Computed values

NaBa₃BiO₆ (No. 167) by r²SCAN => vibrational free energy (50 K) 44 meV/atom, vibrational free energy (100 K) 41 meV/atom, vibrational free energy (200 K) 26 meV/atom, vibrational free energy (298 K) 2 meV/atom, vibrational free energy (600 K) -114 meV/atom, vibrational free energy (1000 K) -325 meV/atom
1T-SnSeS, vacant Sn site (Va_Sn) by HSE06 => transition level above valence band (+4/+2) 0.23 eV, transition level below conduction band (+4/+2) 1.39 eV, transition level above valence band (+2/+1) 0.60 eV, transition level below conduction band (+2/+1) 1.03 eV, transition level above valence band (+1/0) 0.70 eV, transition level below conduction band (+1/0) 0.92 eV
AlNS₂Cl₆ (No. 11) by r2SCAN+rVV10 => electrons per atom (filled shells, Al 3p) 0.8, band centre from the valence band top (filled shells, Al 3p) -2.31 eV, electrons per atom (filled shells, N 2p) 3.2, band centre from the valence band top (filled shells, N 2p) -4.43 eV, electrons per atom (filled shells, S 3p) 3.0, band centre from the valence band top (filled shells, S 3p) -4.24 eV
C16H12ClFO2S (P-1) by r2SCAN+rVV10 => electron mass (at 5° from a) 3.9 m_e, electron mass (at 11° from b) 14 m_e, electron mass (at 4° from the normal to the ab plane) 50 m_e
SC16 GaAs (Pa-3), +1.6% biaxial strain in the (001) plane by r²SCAN => volume 21.6 Å³ per atom [experimental value: unstrained GaAs (F-43m): volume = 22.59 Å³/atom (diffraction)]
Tl₂Co₃ScF₁₂ (No. 12) by r2SCAN+U => volume 16.1 Å³ per atom
SbAsTe₃ (No. 12) by r2SCAN+rVV10 => lattice thermal conductivity along a at 300 K by the Boltzmann equation in r2SCAN 0.66 W/(m K), lattice thermal conductivity along b at 300 K by the Boltzmann equation in r2SCAN 1.78 W/(m K), lattice thermal conductivity along c at 300 K by the Boltzmann equation in r2SCAN 1.09 W/(m K), free path beyond which half of the heat is carried at 300 K by the Boltzmann equation in r2SCAN 15.1 nm, mean lattice thermal conductivity with one isotope of each element at 300 K by the Boltzmann equation in r2SCAN 1.17 W/(m K), share of the heat-carrying phonons' scattering that is by four-phonon collisions at 300 K by the Boltzmann equation in r2SCAN 10.0 %
BiCrTeO₆ (No. 163), temperature: 300 K by r2SCAN+U => lattice thermal conductivity within one 100 nm grain (a) 5.3 W/(m K), lattice thermal conductivity within one 100 nm grain (b) 5.3 W/(m K), lattice thermal conductivity within one 100 nm grain (c) 3.6 W/(m K)
Sc₂CrInC (No. 123) by r²SCAN => unscreened plasma energy of free electrons 3.34 eV, least unscreened plasma energy over polarisations 3.03 eV, lowest plasmon 14.00 eV, sunlight absorbed by an opaque piece 54 %, daylight through a 10 nm film 29 %, width of hyperbolic range 0.00 eV
MgSiAs₂ (magnesium silicon arsenide) (No. 33) by G0W0 with spin-orbit coupling => calculated band gap 2.37 eV [experimental value: MgSiAs2 (I-42d): optical gap = 1.83 eV (at an unstated temperature)]
Ho₂Pd₂Pb (No. 127) by r²SCAN => electrons per atom (filled shells, Ho 5d) 2.0, band centre from the Fermi level (filled shells, Ho 5d) -2.59 eV, electrons per atom (filled shells, Pd 4d) 9.3, band centre from the Fermi level (filled shells, Pd 4d) -3.47 eV, electrons per atom (filled shells, Pb 6s) 1.5, band centre from the Fermi level (filled shells, Pb 6s) -8.95 eV
Zn4Cu4As3P (I4mm) by PBEsol => lowest optical phonon at the zone centre (negative if imaginary) 30.15 cm⁻¹